Computed values

We ran DFT-r2SCAN on CuP2O6 in C2/c and found that its B_0 is 57 GPa.
We ran DFT-r2SCAN on the (001) face of tetragonal SrTiO3 (top layer TiO2, then SrO and, on the other side, top layer SrO, then TiO2) and found that its γ_avg is 1.25 J/m², its occupied surface-state energy referenced to the valence band top is 1.11 eV, its unoccupied surface-state position below the conduction band edge is 0.19 eV and its mean tensile surface stress τ (in-plane average) is 1.8 N/m.
We ran DFT-r2SCAN on the Mg-Hf-Pt-Cu compound MgHfPtCu in F-43m and found that its ħω_p is 5.31 eV, its Fermi-surface rms average of v_F is 5.88 ×10⁵ m/s and its resistivity–mean free path product (ρλ) is 10.5 ×10⁻¹⁶ Ω m².
In experiments on ZnMoO4 (wolframite, P2/c), the band gap is 3.22 eV. When ZnMoO4 in I41/a is calculated with DD-r²SCANH, the calculated direct gap E_g,dir is 3.598 eV.
When neutral Ga_Fe (site 2 of 2) in Mn-Fe-Ga compound MnFe6Ga in P-6m2 (24-atom host supercell) is calculated with MGGAC, the D(E) averaged from about 0.4 eV below to about 0.4 eV above E_F is 0.617 states/eV per atom, the DOS spin polarization near E_F is -51.01 %, the net spin magnetisation per cell is 58.53 μ_B and the maximum local spin moment is 3.850 μ_B.
When cesium silver plutonium sulfide (CsAgPuS3) in Cmcm is calculated with r²SCAN+rVV10, the centre of gravity of the occupied Pu 5f states with respect to the top of the valence band is -1.43 eV, the number of 3p electrons per sulfur atom in filled states is 4.6 and the centre of gravity of the occupied S 3p states with respect to the top of the valence band is -2.39 eV.
We ran DFT-r2SCAN on the Pd-Zn-Al compound Pd8ZnAl2 in C2/m and found that its L* (CIELAB colour) is 81, its CIE 1976 a* coordinate is 1, its CIE 1976 b* coordinate is 4 and its C*_ab is 4.
We ran DFT-r2SCAN on InTi5Se2S6 in C2/m and found that its modulus of rigidity is 39.9 GPa, its Young modulus is 99.0 GPa, its Poisson coefficient is 0.24, its density is 4.32 g/cm3, its bulk modulus B is 62.7 GPa and its universal anisotropy index (5G_V/G_R + K_V/K_R − 6) is 0.34.
When tantalum tungsten sulfide (TaWS4) in R3m (periodic 1/1 multilayer) is calculated with SCAN (remark: doubtful: it includes the strain energy of another functional's geometry), the formation energy from the elements is -0.98 eV/atom.
When the Ni-Zn-Ga compound Ni3Zn2Ga in P4/mmm is calculated with DFT-r2SCAN, the R at λ = 450 nm is 37 %, the R at λ = 550 nm is 53 %, the R at λ = 633 nm is 61 % and the R at λ = 650 nm is 62 %.
When the Ti-Au compound TiAu9 in C2/m is calculated with DFT-r2SCAN, the average volume of titanium atoms by Bader partitioning is 10.0 Å³ and the average volume of gold atoms by Bader partitioning is 18.1 Å³.
We ran r²SCAN+rVV10 on the (111) face of barium strontium sulfide (BaSr3S4) in P4/mmm (top layer a half layer of BaS, then SrS, from the bulk band edges) and found that its surface EA is 2.04 eV.
We ran r²SCAN+rVV10 on cesium potassium cadmium arsenide (Cs2K2CdAs2) in R-3m and found that its magnitude of e²qQ/h at the K site is 4.52 MHz, its highest NQR transition frequency for K is 2.26 MHz, its main component V_zz of the EFG tensor at Cd is -29.9 ×10²¹ V/m², its electric field gradient asymmetry η at the cadmium nucleus is 0.00, its main component V_zz of the EFG tensor at As is 10.1 ×10²¹ V/m² and its electric field gradient asymmetry η at the arsenic nucleus is 0.00.
When Bi2RuFeO6 in P4/mmm is calculated with DFT-PBEsol, the D(E) averaged from about 0.2 eV below to about 0.2 eV above E_F is 0.459 states/eV per atom, the DOS spin polarization near E_F is -49.14 % and the maximum local spin moment is 3.326 μ_B.
We ran DFT-r2SCAN on the Hf-Ru-Cu compound Hf3RuCu2 in P4/mmm and found that its formation energy from the elements is -0.34 eV/atom.
We ran r²SCAN+rVV10 on gallium chromium telluride (GaCrTe3) in Pnma and found that its main component V_zz of the EFG tensor at Ga is -1.92 ×10²¹ V/m², its electric field gradient asymmetry η at the gallium nucleus is 0.52, its magnitude of e²qQ/h at the Ga site is 7.93 MHz, its highest NQR transition frequency for Ga is 4.14 MHz, its main component V_zz of the EFG tensor at Cr is 0.95 ×10²¹ V/m² and its electric field gradient asymmetry η at the chromium nucleus is 0.65.
When Sr3Ga3SbSi2O14 in P321 is calculated with DFT-r2SCAN, the effective mass of electrons in the (001) plane is 0.46 mₑ and the m_e* along c is 0.45 mₑ.
We ran DFT-r2SCAN on calcium cobalt nickel arsenide (CaCoNiAs2) in I-4m2 and found that its real part of the dielectric function at 633 nm is -3.0 and its imaginary dielectric function ε_2(633 nm) is 14.
When Sr2MnGaO5 in Fmmm is calculated with DFT-r2SCAN, the Neel temperature is 188 K.
When the Zr-Pt compound ZrPt2 in Pnma is calculated with DFT-r2SCAN, the imaginary part of the interband dielectric function at 0.5 eV is 43, the imaginary part of the interband dielectric function at 0.75 eV is 33, the imaginary part of the interband dielectric function at 1 eV is 38, the imaginary part of the interband dielectric function at 1.25 eV is 37, the imaginary part of the interband dielectric function at 1.5 eV is 32 and the imaginary part of the interband dielectric function at 2 eV is 24.
When platinum vanadium sulfide (Pt2VS6) in P-1 (temp. 300 K) is calculated with r²SCAN+rVV10, the frequency at which the normalised accumulated lattice thermal conductivity reaches 50% is 39 1/cm and the frequency at which the normalised accumulated lattice thermal conductivity reaches 90% is 98 1/cm.
When potassium cadmium tin iodide (K2CdSnI6) in R3 (-1% (0001) biaxial strain) is calculated with DFT-HSE06, the calculated band gap is 1.86 eV.
When Fe7Si2O12 in C2/c is calculated with DFT-HSE06, the calculated lowest direct bandgap is 0.91 eV.
When As_Ge in Ge3SeS2 in P21/m (on the 2e position, fractional coordinates 0.34, 0.25, 0.83) is calculated with r²SCAN+rVV10 with HSE06 band edges (remark: further charges may be stable), the (+/−) defect level above the top of the valence band is 0.62 eV and the (+/−) defect level below the bottom of the conduction band is 0.28 eV.
When WRu3 in I4/mmm is calculated with DFT-r2SCAN, the N(E_F) including spin-orbit coupling is 0.78 per eV per atom and the cohesive energy including spin-orbit coupling is 6.46 eV/atom.
We ran DFT-r2SCAN on calcium magnesium platinum oxide (Ca2MgPtO6) in P21/c (remark: may be too low, without LO-TO splitting) and found that its phonon cutoff frequency is 706 1/cm.
When LiCuMgS2 in Pccm is calculated with DFT-r2SCAN, the ΔE_hull is 87 meV atom⁻¹, the atomization energy per atom is 3.72 eV/atom and the density is 2.74 g/cm3.
We ran r²SCAN with HSE06 band edges on F on S's site in AgZn2InS4 in I-42m (in the growth that favours it most) and found that its formation energy for E_F in the middle of the band gap is 1.16 eV.
When cesium copper titanium sulfide (Cs2Cu2TiS4) in P42/mcm is calculated with r²SCAN+rVV10, the effective mass of electrons in the (001) plane is 0.73 mₑ and the m_e* along c is 1.6 mₑ.
We ran DFT-PBEsol on BaCaSe2O6 in R-3 and found that its direction-averaged hole mass m_h (harmonic mean) is 3.145 mₑ, its G_H is 23.68 GPa, its Hill Young's modulus E_H is 62.00 GPa, its elastic constant C11 is 114.1 GPa and its elastic constant C12 is 47.42 GPa.
When barium rhodium oxide (Ba2RhO4) in I4/mmm is calculated with DFT-r2SCAN, the average spin moment m_s per Rh site including the moments it induces is 1.12 μ_B.
When BaY2NiO5 (Immm) is measured, the band gap is 2.3 eV (photoemission and inverse photoemission). We ran DFT-HSE06 on barium yttrium nickel oxide (BaY2NiO5) in Immm and found that its calculated band gap is 3.66 eV.